DFT results

- BBrN<sub>2</sub>Sr<sub>2</sub> [R-3m, rhombohedral]: r2SCAN C<sub>11</sub> 84.4 GPa, C<sub>12</sub> 38.0 GPa, C<sub>13</sub> 30.3 GPa, C<sub>33</sub> 77.4 GPa, C<sub>44</sub> 11.4 GPa, C<sub>14</sub> 3.6 GPa
- Sb<sub>2</sub>SnTe<sub>4</sub> [Cmcm, orthorhombic]: r²SCAN+rVV10 CIE 1976 lightness 86, CIELAB a* 0.00, CIELAB b* 0.00, chroma C* 0.00
- Te<sub>2</sub>Ti<sub>6</sub>Zn [P-62m, hexagonal], neutral Ti vacancy defect (11-fold site), 27 atoms per supercell: TPSS average DOS within approximately ±0.4 eV of the Fermi level 0.860 states/eV per atom
- HfN<sub>6</sub>Ta<sub>3</sub> [P2<sub>1</sub>/m, monoclinic], double counting: following, bands: pbesol, kelvin: 600: PBEsol+DMFT at 600 K minimum of the magnetic-ion character at the VBM and at the CBM (DMFT, 0 if gapless or if the gap is set by a wide band) 0.00 %
- AuNi<sub>6</sub>Y<sub>12</sub> [Im-3, cubic]: r2SCAN net spin moment 0.16 μB per atom
- Ga<sub>3</sub>LaPd [Cmcm, orthorhombic]: r2SCAN magnitude of the Pd quadrupole coupling constant 83.3 MHz, highest pure quadrupole resonance frequency of palladium 24.9 MHz
- LiNi4Cd [F-43m]: r2SCAN nearest-neighbour spacing d(Ni–Ni) 2.37 Å, shortest Li–Ni distance 2.78 Å, shortest Ni–Cd distance 2.78 Å
- KRbS<sub>4</sub>W [P2<sub>1</sub>/m, monoclinic]: r²SCAN+rVV10 calculated energy gap 2.23 eV
- CuHfZr [P4/nmm, tetragonal]: PBEsol lowest optical phonon frequency at Γ (imaginary shown as negative) 69.76 cm-1, phonon contribution to the basal-plane electrical resistivity at 300 K 25.34 μΩ cm, c-axis ρ<sub>e</sub>-ph at 300 K 35.58 μΩ cm, electron-phonon coupling parameter 0.359, electron mean free path λ (300 K) 6.764 nm
- amorphous As27Te73: r²SCAN+rVV10 (remark: a learned potential made the glass; this method failed its lab check; its conductivities tend to be low) Allen–Feldman (AF) thermal conductivity at T = 300 K 0.130 W/m-K, thermal diffusivity α at 300 K 0.111 mm²/s
- CoFeNbZn [F-43m, cubic]: r2SCAN density of states at the Fermi level 0.45 per eV per atom
- tetragonal Ta<sub>2</sub>B(211)/trigonal PtSe<sub>2</sub>(0001) interface: r²SCAN+rVV10 separation work 1.90 J m⁻², shortest interfacial contact distance 2.04 Å, contact potential difference Φ(Ta<sub>2</sub>B) − Φ(PtSe<sub>2</sub>) -0.30 eV
- B<sub>6</sub>MoNb<sub>2</sub> [P6/mmm, hexagonal]: r2SCAN CIE 1976 lightness 87, CIELAB a* -2, CIELAB b* 1, chroma C* 3
- CoSbS [Pbca]: r2SCAN volume 16.8 Å³ per atom; vs lab value: volume 16.90 Å³/atom (diffraction)
- CuRhW<sub>2</sub> [Pmm2, orthorhombic]: HSE12 calculated energy gap 0.00 eV
- AgNbPd<sub>6</sub> [P4/mmm, tetragonal]: r2SCAN (remark: metallic, and in good metals electrons carry most of the heat) bulk modulus divided by modulus of rigidity 2.85, longitudinal wave speed c<sub>L</sub> 4.81 km/s, transverse sound velocity 2.35 km/s, average speed of sound 2.64 km/s, Debye temperature 316 K, κ<sub>ph</sub>,min 0.86 W/m-K
- PaS<sub>6</sub>Sr<sub>2</sub>V [P2<sub>1</sub>/c, monoclinic]: r2SCAN number of 6d electrons per protactinium atom in filled states 2.9, number of 5f electrons per protactinium atom in filled states 1.7, occupied Pa 5f band center relative to the valence band maximum -1.83 eV, number of 3d electrons per vanadium atom in filled states 3.6, occupied V 3d band center relative to the valence band maximum -1.92 eV, number of 3p electrons per sulfur atom in filled states 4.8
- Rb2Tl2Te2Se [C2/m]: r²SCAN+rVV10 450 nm reflectance 24 %, 550 nm reflectance 35 %, 633 nm reflectance 50 %, 650 nm reflectance 51 %
- Ag<sub>2</sub>CdSe<sub>2</sub>SiTe<sub>2</sub> [Pc, monoclinic]: PET-OMat-S (machine-learned potential) bulk modulus B<sub>0</sub> 41 GPa
- Ba<sub>7</sub>HgTe<sub>7</sub> [P4/nmm, tetragonal]: r2SCAN density 5.30 g/cm³, decomposition energy ΔE<sub>d</sub> (compound minus competing phases) 22 meV per atom, cohesive energy 3.99 eV/atom
- beta-Ga<sub>2</sub>O<sub>3</sub>: r2SCAN static k value 10.9; vs lab value: static permittivity 10.2 (β, 297 K, at 5 to 500 kHz)
- ordered Hf<sub>0.25</sub>Zr<sub>0.75</sub>O<sub>2</sub> [P1, triclinic], Al-on-Zr substitution, lattice site 1a (0.53 1.0 0.5), growth environment most favourable for its incorporation: r²SCAN with HSE06 band edges formation energy (E<sub>F</sub> = E<sub>g</sub>/2) 1.03 eV
- Br<sub>2</sub>CoF<sub>2</sub>K<sub>2</sub> [C2/m, monoclinic], biaxial ε<sub>∥</sub> = +1%, (001) plane: HSE06 distance from fluorine to the furthest atom in its first coordination sphere 1.925 Å, strain along the (001) plane normal -0.848 %
- ordered In<sub>1.5</sub>Al<sub>0.5</sub>O<sub>3</sub> [R-3, rhombohedral], H interstitial, at the allowed chemical potentials that minimize its formation energy: r²SCAN with HSE06 band edges formation energy (E<sub>F</sub> = E<sub>g</sub>/2) 0.08 eV